DFT results

We ran r2SCAN on Na₃Ce₂NpS₆ in C2/m, #12 and found that its μ_Ce is 1.02 μB and its μ_Np is 3.62 μB.
We ran r2SCAN on Y₄MgIr in F4̄3m, #216 and found that its ΔEf is -0.4 eV/atom.
When C₄H₂₀Cl₄CoN₂O₄ in P1̄, #2 is calculated with r²SCAN+U+rVV10, the elastic modulus c11 is 43.3 GPa, the elastic modulus c12 is 8.5 GPa, the elastic modulus c13 is 12.9 GPa, the elastic modulus c22 is 34.4 GPa, the elastic modulus c23 is 10.5 GPa and the elastic modulus c33 is 42.7 GPa.
We ran r2SCAN on strontium orthogermanate in P2₁/c, #14 and found that its B/G ratio is 2.03, its longitudinal wave speed cL is 5.41 km s⁻¹, its transverse acoustic velocity is 2.95 km s⁻¹, its Debye velocity is 3.29 km s⁻¹, its Debye characteristic temperature is 398 K and its theoretical minimum κL is 1.0 W/mK.
We ran r²SCAN+U on Ca3CoRhO6 in P-1 and found that its net spin moment is 0.0 Bohr magnetons per atom. Experiment gives Ca3CoRhO6 (R-3c) a saturation moment per atom of 0.3636 μB (in a saturating field, field-induced saturation magnetisation).
When a 2D sheet of Ge₄Se₃Te in P2₁/m, #11 (2 layers thick) is calculated with LDA, the energy of cleavage is 0.4 J/m².
When the (101̄1) HfMn₂ surface in P6₃/mmc, #194 (terminated by half a plane of Hf over 2 Mn and, on the other side, terminated by half a plane of Hf over HfMn) is calculated with r2SCAN, the mean surface excess energy per unit area is 2.27 J/m² and the average of the principal surface stresses (mean of both faces, tension positive) is 0.4 N/m.
When the point defect Va_{O} in C₁₀H₁₂CdN₄O₄ in P1̄, #2 (2i site at (0.13, 0.29, 0.89), in equilibrium with the host's decomposition products) is calculated with r²SCAN+rVV10 with HSE06 band edges, the defect formation energy at the valence band maximum (q = +2) is -1.19 eV, the defect formation energy at the valence band maximum (q = +1) is 0.90 eV, the defect formation energy at the valence band maximum (q = 0) is 2.07 eV and the defect formation energy at the valence band maximum (q = -1) is 6.22 eV.